MAX-phase Ti2GeC by r²SCAN0 => bulk modulus 182 GPa; vs experiment: bulk modulus = 211 GPa (MAX phase)
orthorhombic Hf2Ti3Zn3 [Pmmm] by DFT-r2SCAN => bulk modulus 106 GPa
monoclinic YCI [C2/m] by r²SCAN+rVV10 => bulk modulus 31 GPa; vs experiment: bulk modulus = 37 GPa (layered monoclinic C2/m, 300 K, neutron powder diffraction under pressure)
rhombohedral NaIrS2 [R-3m] by DFT-r2SCAN => bulk modulus 78 GPa
monoclinic YIn3N4 [Cm] by r²SCAN+rVV10 => bulk modulus 134 GPa
tetragonal Ba2SrCa7Zn2 [I4mm] by DFT-PBEsol => bulk modulus 18 GPa
tetragonal Fe4TiSi3 [P4/mmm] by SevenNet-0 (machine-learned potential) => bulk modulus 299 GPa
rhombohedral Ni2ScAsO6 [R3] by r²SCAN+U => bulk modulus 204 GPa